First-principles data

We ran DFT (LDA) on half-Heusler TiRhSb [F-43m, #216] and found that its lowest q = 0 optical phonon frequency ν_opt (minus sign if imaginary) is 212.0 cm-1.
We ran DFT (PBE) on HfNiGe [F-43m, #216] and found that its lowest q = 0 optical phonon frequency ν_opt (minus sign if imaginary) is 190.7 cm-1.
When YSn3 [Pm-3m, #221] (using the YIn3 cell parameters) is calculated with DFT (r2SCAN), the lowest q = 0 optical phonon frequency ν_opt (minus sign if imaginary) is 73.16 cm-1, the electron-phonon coupling strength λ is 1.039 and the electronic mean free path at T = 300 K is 4.634 nm.
We ran SevenNet-0+D3(BJ) (machine-learned potential) on c-BN ((001) in-plane biaxial strain of -3%) and found that its lowest q = 0 optical phonon frequency ν_opt (minus sign if imaginary) is 803.9 cm-1.
We ran optB86b-vdW on hexagonal close-packed Zr (at 6 GPa) and found that its lowest q = 0 optical phonon frequency ν_opt (minus sign if imaginary) is 62.03 cm-1.
When ScPd3 [Pm-3m, #221] (using the TiPd3 cell parameters) is calculated with PET-OMAD-S (machine-learned potential), the lowest q = 0 optical phonon frequency ν_opt (minus sign if imaginary) is 159.1 cm-1.
We ran DFT (PBEsol) on InAl2N3 [I-4m2] (-4.5% biaxial strain in the (001) plane) and found that its lowest q = 0 optical phonon frequency ν_opt (minus sign if imaginary) is 140.5 cm-1, its average lattice thermal conductivity at 300 K is 102.9 W/m·K, its phonon thermal conductivity κ_ph in the plane normal to c at 300 K is 130.8 W/m·K and its average lattice thermal conductivity of the isotopically pure crystal at 300 K is 103.5 W/m·K.
We ran DFT (PBE) on ceria (CeO2) and found that its lowest q = 0 optical phonon frequency ν_opt (minus sign if imaginary) is 256.4 cm-1, its ⟨ε_∞⟩ is 7.954, its polarization-averaged long-wavelength refractive index is 2.820 and its linear birefringence (e-ray index minus o-ray index) is 0.000. Experiment gives CeO2 (Fm-3m) an electronic permittivity of 5.31 (single crystal, transmissivity and reflectivity) and a refractive index of 2.2 (fluorite, infrared).
When inverse perovskite Sc3InN is calculated with DFT (r2SCAN), the lowest q = 0 optical phonon frequency ν_opt (minus sign if imaginary) is 153.4 cm-1, the electron-phonon coupling strength λ is 0.171 and the electronic mean free path at T = 300 K is 9.809 nm.
When NiAs-type PtSn is calculated with PET-MAD-S 1.6 (machine-learned potential), the lowest q = 0 optical phonon frequency ν_opt (minus sign if imaginary) is 80.89 cm-1.
We ran MACE-MPA-0 (machine-learned potential) on ScFeO3 [R3m, #160] and found that its lowest q = 0 optical phonon frequency ν_opt (minus sign if imaginary) is -106.9 cm-1.
We ran SevenNet-0 (machine-learned potential) on Ta2RhCu [I4/mmm, #139] and found that its lowest q = 0 optical phonon frequency ν_opt (minus sign if imaginary) is 54.97 cm-1.